crystal, symmetry, case, theory, result, experiment
cubic CaYAgAl (110), "F-43m, No. 216", film thickness 12.8 Å, LDA, density of states within about 0.2 eV of the Fermi level 0.818 states/eV per atom, -
hexagonal ZrMn2, "P63/mmc, No. 194", -, r2SCAN, formation energy -0.17 eV per atom, "formation enthalpy -74.1 kJ/mol (powder, high-temperature direct synthesis calorimetry)"
monoclinic Y2Se3, "C2/m, No. 12", -, r²SCAN+rVV10 shifted to the HSE06 gap, theoretical onset above band gap 0.90 eV; onset of direct absorption at 10 per μm 3.03 eV; direct absorption at 589 nm 0.00 per μm; efficiency of an ideal solar cell 0.5 μm thick by direct absorption 5.0 %, -
YMg3Ga2, Immm, -, r2SCAN, states at the Fermi level per eV per atom of its element (Y 4d) 0.85; states at the Fermi level per eV per atom of its element (Ga 4s) 0.058; states at the Fermi level per eV per atom of its element (Ga 4p) 0.27, -
Ru2Al3, I4/mmm, -, PET-OMat-S (machine-learned potential), volume 13.8 Å³ per atom, -
Ti6Ga5Al, C2/m, -, r2SCAN, states at the Fermi level 0.63 per eV per atom, -
rhombohedral Y3Ni8Sn, "R3m, No. 160", -, r2SCAN, "electrons per atom (filled shells, Y 4d) 2.4; band centre from the Fermi level (filled shells, Y 4d) -2.66 eV; electrons per atom (filled shells, Ni 3d) 8.9; band centre from the Fermi level (filled shells, Ni 3d) -1.84 eV; electrons per atom (filled shells, Sn 5s) 1.4; band centre from the Fermi level (filled shells, Sn 5s) -8.23 eV", -
rhombohedral Mg3Hf2, "R-3m, No. 166", -, HSE06, lowest optical phonon at the zone centre (negative if imaginary) 61.61 cm⁻¹, -
TaNbO2Br4I2, Cm, -, rVV10, lowest optical phonon at the zone centre (negative if imaginary) -90.13 cm⁻¹, -
hexagonal Ba2Si, "P-62m, No. 189", -, r2SCAN, formation energy -0.41 eV per atom, "Ba2Si (Pnma): formation enthalpy -107 kJ/mol (powder, Knudsen effusion vapour pressures)"
trigonal SrCaCu2Ge2, "P-3m1, No. 164", -, r2SCAN, reflectance (450 nm) 54 %; reflectance (550 nm) 65 %; reflectance (633 nm) 57 %; reflectance (650 nm) 55 %, -
monoclinic Bi2(SeO3)2(SeO4), "C2/c, No. 15", "nitrogen-for-oxygen substitution (NO), 8f site at (0.21, 0.4, 0.02), in equilibrium with the host's decomposition products", r²SCAN with HSE06 band edges, formation energy with Fermi level at valence band top (charge +3) -0.18 eV; formation energy with Fermi level at valence band top (charge +2) 1.32 eV; formation energy with Fermi level at valence band top (charge 0) 5.02 eV; formation energy with Fermi level at valence band top (charge -1) 6.49 eV, -
orthorhombic Ca2CdAs2, "Cmc21, No. 36", -, r²SCAN + spin-orbit coupling, undoped conductivity over relaxation time (900 K) 0.0012 ×10¹⁸ per Ω m s, -
NiSn4, Fddd, -, r2SCAN, absorption of a small sphere in water (400 to 700 nm) 8.9 μm²/μm³; absorption of a small sphere in water (700 to 1350 nm) 3.4 μm²/μm³, -
orthorhombic CsCuO, "Cmcm, No. 63", -, HSE06, theoretical least direct gap 2.27 eV; theoretical band gap with spin-orbit coupling 2.24 eV, -
Nb4InAlC2, P-6m2, -, r2SCAN, plasma energy 4.3 eV; root mean square Fermi speed 0.49 ×10⁶ m/s; states of both spins at Fermi level 0.45 per eV per atom; electron phonon coupling lambda 0.41; transport electron phonon coupling 0.43; phonon energy below which half of the transport coupling lies 24 meV, -